## TiVMo2N4 (P-6m2), S substituting for N (next to 3 Mo and 3 V), 1 in 16
PET-MAD-S 1.6 (machine-learned potential) results
substitution energy: 1.53 eV

## YVO4 (I41/amd), +1% uniaxial strain along [001]
DFT-PBEsol results
mean atomic volume: 13.2 Å³ per atom
experiment: unstrained YVO4 (I41/amd): volume = 13.28 Å³/atom (diffraction)

## orthorhombic Sc3Zr2Al (Cmmm)
DFT (r2SCAN) results
saturation magnetisation μ_0M_s: 0.060 T
electron spin polarisation at ε_F: 31 %

## Fe3O4 (Cmcm)
a learned potential, harmonic, on a structure that the potential relaxed and DFT didn't results
MLIP-predicted lowest ω_opt(Γ) (< 0 if imaginary): -24 cm-1
MLIP highest zone-center phonon frequency without the non-analytical correction: 596 cm-1
lowest cell-doubling zone-boundary phonon frequency (MLIP, imaginary modes shown as negative): 32 cm-1
highest phonon frequency from a machine-learned interatomic potential: 612 cm-1
experiment: Fe3O4 (cubic spinel (above Verwey transition), Fd-3m): highest zone-centre phonon = 670 cm⁻¹ (single crystal, 150 K, polarized Raman scattering)

## AgNi3Fe2O4(BO3)2 (P21/c)
r2SCAN+U results
mean atomic volume: 9.9 Å³ per atom

## monoclinic C16H16N2O4Zn (P2/c)
r2SCAN+rVV10 results
heat of formation: -0.27 eV atom⁻¹

## Tl substituting for Ge or Si at the Si0.75Ge0.25/Si(110) heterointerface, areal density 1.19 × 10¹⁴ cm⁻²
DFT (r2SCAN) results
remark: the alloy is an ordered stand-in
solute segregation energy ΔE_seg referenced to a bulk-like site in Si: -0.09 eV
energy of segregation to the interface from within Si0.75Ge0.25: 0.02 eV
E(impurity in Si0.75Ge0.25) − E(impurity in Si): -0.11 eV

## trigonal HfW4Si3C8 (P3m1)
MS-B86bl results
mean atomic volume: 12.3 Å³ per atom

## monoclinic Sr2VCl6 (P2_1/c)
r2SCAN+U+rVV10 results
average net Bader charge per Sr atom: 1.64 e
average net Bader charge per V atom: 1.43 e
average net Bader charge per Cl atom: -0.79 e

## (001)-oriented monoclinic Lu5Ru2O12 surface (C2/m), top layer half a plane of Ru, then 2 O
DFT (r2SCAN) results
specific surface energy: 1.52 J/m2

## hexagonal TaNb2WTe8 (P-6m2)
PBEsol+DMFT results
maximum long-time d-shell magnetic moment in the paramagnetic phase: 0.314 Bohr magnetons
highest instantaneous on-site magnetic moment of the d electrons: 1.760 Bohr magnetons
ratio of the quasiparticle effective mass to the band mass: 1.128

## orthorhombic SrFePdAl5 (Imm2)
r2SCAN+SOC results
Pd orbital moment for magnetization along the a axis: 0.002 Bohr magnetons
orbital moment μ_L of Pd for spins parallel to the c axis: 0.002 Bohr magnetons

## orthorhombic Zr2CuSi4 (Cmcm)
DFT (r2SCAN) results
density of states at the Fermi level: 0.27 per eV per atom

## Cu2AlCl6 (P-1)
r2SCAN+U+rVV10 results
saturation magnetisation μ_0M_s: 0.054 T

## hexagonal GdPd2Al3 (P6/mmm)
DFT (r2SCAN) results
mean atomic volume: 17.6 Å³ per atom
experiment: volume = 17.60 Å³/atom (diffraction)

## orthorhombic In4PAsBi2 (Amm2)
DFT-PBEsol results
G_H: 17.19 GPa
VRH Young's modulus: 45.77 GPa
maximum phonon frequency at Γ (simulation cell): 265.4 cm-1
Poisson's ratio (Hill): 0.331
polycrystalline longitudinal elastic wave velocity v_l: 3.268 km/s
isotropic aggregate V_S: 1.642 km/s